Calculated properties

Formula	Symmetry	Case	Theory	Remark	Result	lab value
PbTe	P63/mmc, No. 194	(11-20) plane strained biaxially by -1.2%	rev-vdW-DF2	-	theoretical band gap E_g 0.00 eV	unstrained PbTe (phase not stated): band gap 0.31 eV (300 K, at L point)
bismite (Bi2O3)	-	-	r2SCAN+U	-	mean atomic volume 16.7 Å^3/atom	volume 16.51 Å³/atom (diffraction)
SrPt2O6	P-31m, No. 162	neutral vacancy on the platinum sublattice, 27 atoms per supercell, pure elements as reference	GGA-PBEsol	-	defect formation energy 6.19 eV	-
Au2Zn	I4/mmm, No. 139	-	optB86b-vdW	-	DOS within ~0.2 eV of E_F 0.255 states/eV per atom; average Fermi velocity 11.83 10⁵ m/s	-
Ga8As7N	F-43m, No. 216	-	r2SCAN with spin–orbit coupling	The undoped crystal's own electrons and holes change the coefficient by 10 μV/K or more up to 10²⁰ per cm³ at 300 K, up to 10²⁰ at 600 K and up to 10²⁰ at 900 K, and the second set's often at heavier doping and lower temperature too. Those values, of which some even have their sign reversed, hang on the overlap, and on giving electrons and holes the same relaxation time. r2SCAN can close a real gap. HSE06 gives these bands no gap	intrinsic S at room temperature -38 μV K⁻¹; intrinsic S at 600 K -9 μV K⁻¹; intrinsic S at 900 K 6 μV K⁻¹	-
Ba3CaAg2	C2/m	-	r²SCAN	-	magnetization M 0.11 μB/atom	-
N-Nb2O5	-	-	HSE06	-	magnetization M 0.00 μB/atom	-
LuInCl2Br4	C2, No. 5	-	r²SCAN	-	directional harmonic mean hole mass ⟨1/m_h*⟩⁻¹ 1.574 m0	-
2H-BaCoO3	-	-	r2SCAN+U	-	E_above_hull 0.0 meV atom⁻¹; ρ_calc 6.13 g/cm³	density 6.1 g/cm³ (BaNiO3 type)
Cu2CdSiS3Se	Cm, No. 8	-	HSE06	-	theoretical band gap E_g 2.12 eV	-
Na2HoWO4(PO4)	Ibca, No. 73	-	r²SCAN	-	VB1–VB2 splitting 0.00 eV	-
CdInSbS	R3m, No. 160	-	r2SCAN with spin–orbit coupling	The undoped crystal's own electrons and holes change the coefficient by 10 μV/K or more up to 10¹⁹ per cm³ at 300 K, up to 10¹⁹ at 600 K and up to 10²⁰ at 900 K, and the second set's often at heavier doping and lower temperature too. Those values hang on the gap, and on giving electrons and holes the same relaxation time. r2SCAN usually makes a gap too narrow. HSE06 gives these bands a gap of 0.04 eV	Seebeck coefficient at zero doping and 300 K with 1/τ(E) ∝ DOS(E) 8 μV K⁻¹; Seebeck coefficient at zero doping and 600 K with 1/τ(E) ∝ DOS(E) -54 μV K⁻¹; Seebeck coefficient at zero doping and 900 K with 1/τ(E) ∝ DOS(E) -71 μV K⁻¹	-
alpha-Si3N4	-	nitrogen on the silicon site, Wyckoff site 6c, atomic coordinates 0.08, 0.51, 0	r2SCAN with HSE06 band edges	further charges may be stable	zero-phonon line energy E_ZPL for capture of a hole by the defect with charge -1 3.17 eV; d_FC (hole capture, initial charge state -1) 1.24 eV; mean phonon energy of the q → q + 1 hole-capture transition with q = -1 56 meV; classical hole capture barrier (q = -1) 0.76 eV; peak photon energy emitted if hole capture by the -1 charge state is radiative 1.93 eV; emission linewidth at room temperature for hole capture by the -1 charge state 0.69 eV	-
ZrPdCu2	Pmmn, No. 59	-	r²SCAN	-	ω_p 3.82 eV; √⟨v_F²⟩ 4.27 ×10⁵ m/s; bulk resistivity × electron mean free path 16.2 ×10⁻¹⁶ Ω m²; smallest intraband plasma frequency 2.93 eV; ω_p,max 4.99 eV; resistivity–mean free path product along the best axis 9.86 ×10⁻¹⁶ Ω m²	-
SnGe2O6	P42/mnm, No. 136	-	r2SCAN+rVV10	-	bulk modulus K 240 GPa	-
Ca2Cu3Mn3Ti2Tc6O24	R-3, No. 148	-	r2SCAN+U	-	bulk modulus K 216 GPa	-
Rh on a BeTe(110) substrate	-	-	r2SCAN with HSE06 band edges	this method failed a lab check: a barrier's change between two contacts on one III–V crystal; this method failed a lab check: a barrier's change between two nitrides or other such compounds on Si or Ge	n-type Schottky barrier height 1.99 eV; p-type Schottky barrier height 0.417 eV	-
Sr3P3O10Cl	Pnma, No. 62	-	r²SCAN	-	formation energy from the elements -2.93 eV per atom	-
(001)-oriented LaMn2Si2 surface	I4/mmm, No. 139	-	r²SCAN	-	specific surface energy 1.47 J/m²	-
Na2CeNpN4	P2/m	-	r²SCAN	-	E_above_hull 0.0 meV atom⁻¹; atomization energy per atom 4.82 eV per atom; ρ_calc 6.64 g/cm³; E_form (SOC) -1.140 eV per atom	-
SrMgCu4	F-43m, No. 216	-	r²SCAN	-	electric field gradient (EFG) V_zz at strontium nuclei 0.00 ×10²¹ V/m²; electric field gradient (EFG) V_zz at magnesium nuclei 0.00 ×10²¹ V/m²; electric field gradient (EFG) V_zz at copper nuclei -3.94 ×10²¹ V/m²; Cu-site field-gradient asymmetry parameter 0.00; abs(C_Q) for Cu 21.0 MHz; highest nuclear quadrupole resonance frequency of copper 10.5 MHz	-
CdPuCl6	C2/m, No. 12	-	r2SCAN+rVV10	-	electric field gradient (EFG) V_zz at cadmium nuclei 4.99 ×10²¹ V/m²; Cd-site field-gradient asymmetry parameter 0.47	-
Ni2Sc2O7	Fd-3m, No. 227	scandium on the nickel site	r2SCAN with HSE06 band edges	further charges may be stable	(0/1-) defect level above the top of the valence band 0.28 eV; (0/1-) defect level below the bottom of the conduction band 1.72 eV	-
Zr(SO4)2	Pnma	-	r²SCAN	-	second-order elastic constant C44 35.0 GPa; second-order elastic constant C55 55.8 GPa; second-order elastic constant C66 34.6 GPa	-